Computed values

When Mn3Ru in Cmcm, orthorhombic is calculated with r2SCAN, the magnetic moment is 0.97 μB per atom. We ran r2SCAN on Y2MnCoSi2 in P-4m2, tetragonal and found that its magnetic moment is 0.42 μB per atom. We ran r2SCAN on La6AuZn in I4/mmm and found that its magnetic moment is 0.00 μB per atom. When PaNi in P2_1/m, monoclinic is calculated with r2SCAN, the magnetic moment is 0.00 μB per atom. We ran PBEsol on FeRu in P6_3/mmc, hexagonal and found that its magnetic moment is 0.00 μB per atom. When Ta2MoSeS5 in Cm, monoclinic is calculated with r2SCAN+rVV10, the magnetic moment is 0.00 μB per atom. We ran PBEsol+SOC on LuCu6N8 in Fm-3m (remark: doubtful: the run may have ended in a false, metastable or unconverged electronic or spin state) and found that its magnetic moment is 0.00 μB per atom. We ran PBEsol on Cs2LiTiCl6 in P-3m1, trigonal and found that its magnetic moment is 0.10 μB per atom. We ran r2SCAN+rVV10 on Au2CrO2 in P-3m1, trigonal (under biaxial strain of +0.5% in the (0001) plane) (remark: doubtful: the k-mesh, or the interpolation on it, may be too coarse) and found that its magnetic moment is 0.54 μB per atom. When NpSnCl5 in P2_1/m, monoclinic is calculated with r2SCAN+rVV10, the magnetic moment is 0.00 μB per atom. We ran r2SCAN on LaPd4Sn12 in Im-3, cubic and found that its magnetic moment is 0.00 μB per atom. When LaFeF6 in Fm-3m, cubic (under biaxial strain of +1.6% in the (110) plane) is calculated with WC, the magnetic moment is 0.62 μB per atom. When TlInGaPb3 in P4/nmm, tetragonal is calculated with r2SCAN, the magnetic moment is 0.00 μB per atom. We ran r2SCAN on RbPuNbO6 in C2, monoclinic and found that its magnetic moment is 0.22 μB per atom. We ran r2SCAN on Li3MgCd2Te3Br3 in Pmn2_1, orthorhombic and found that its magnetic moment is 0.00 μB per atom. When LiGeBO4 in I-4 is calculated with HSE06, the magnetic moment is 0.00 μB per atom. We ran r2SCAN+U on Ca3CoRhO6 in P-1, triclinic and found that its magnetic moment is 0.00 μB per atom. In experiments on Ca3CoRhO6 (R-3c), the saturation moment per atom is 0.3636 μB (in a saturating field, field-induced saturation magnetisation). When Ni3MoTe4 in P-43m, cubic is calculated with r2SCAN, the magnetic moment is 0.21 μB per atom. When Mn8CoNi3Al4 in P-43m, cubic (uniaxial [110] strain of +1.6%) is calculated with PBEsol (remark: doubtful), the magnetic moment is 0.41 μB per atom. We ran PBEsol+SOC on TiNiSi-type MnCoSi and found that its magnetic moment is 1.18 μB per atom. When Gd2(CN2)NI in Cmmm, orthorhombic is calculated with r2SCAN, the magnetic moment is 0.00 μB per atom. When Au2MnRhS4 in P2/c (2 + 2 superlattice) is calculated with AM05, the magnetic moment is 0.26 μB per atom. We ran GAM on LaY2Co4Ga2 in C2/m, monoclinic (+2.25% axial strain along [001] at fixed cross-section) and found that its magnetic moment is 0.48 μB per atom. We ran r2SCAN on MgCoC in P3m1, trigonal (remark: the magnetic order is undecided) and found that its magnetic moment is 0.53 μB per atom. We ran r2SCAN+U on CoPuO4(OH)2 in P-1 and found that its magnetic moment is 0.50 μB per atom. We ran r2SCAN+rVV10 on Sc5Si2Te in I4/mcm, tetragonal and found that its magnetic moment is 0.39 μB per atom. When ordered Sb2Se0.75S2.25 in P-1, triclinic is calculated with r2SCAN+rVV10, the magnetic moment is 0.00 μB per atom. When manganese gallium sulfide in I-4, tetragonal (+3% biaxial strain in (001), no Poisson relaxation) is calculated with DD-r2SCANH, the magnetic moment is 0.71 μB per atom. We ran r2SCAN on NiPd2Zn in I4/mmm, tetragonal and found that its magnetic moment is 0.00 μB per atom. We ran HSE06 on MgMnPt2 in Cmmm, orthorhombic and found that its magnetic moment is 1.18 μB per atom. We ran r2SCAN on Ni6CuZn3 in P21/m and found that its magnetic moment is 0.00 μB per atom. When Ca2OI2 in Ibam, orthorhombic is calculated with r2SCAN+rVV10, the magnetic moment is 0.00 μB per atom.